InTe (Fm-3m), at 1.5 GPa / PBEsol / volume per atom: 28 A^3/atom [lab value: InTe (Fm-3m) at ambient pressure: volume 29.22 Å³/atom (diffraction)]